AgMnOTe (P4/nmm) was studied in r²SCAN, where its bulk elastic modulus equals 68 GPa.
Within r²SCAN+rVV10, BaB2Te2S6 (P-1) is found to have a bulk elastic modulus of 20 GPa.
Within PBEsol, SrZr4Te8 (C2/m) is found to have a bulk elastic modulus of 27 GPa.
Within r²SCAN+D3(BJ), AlSBr (P21/m) (at the lattice parameters of AlSCl) is found to have a bulk elastic modulus of 29 GPa.
SrAg3In (Cm) was studied in r²SCAN, where its bulk elastic modulus equals 50 GPa.
Within r²SCAN, PuSi3 (P4/mmm) is found to have a bulk elastic modulus of 101 GPa.
Within r²SCAN, Co2S3 (R-3c) is found to have a bulk elastic modulus of 144 GPa.
Sb2O3 (Fd-3m) was studied in r²SCAN+rVV10, where its bulk elastic modulus equals 25 GPa. Measurements on it find a bulk modulus of 20 GPa (powder, X-ray diffraction in a diamond anvil cell).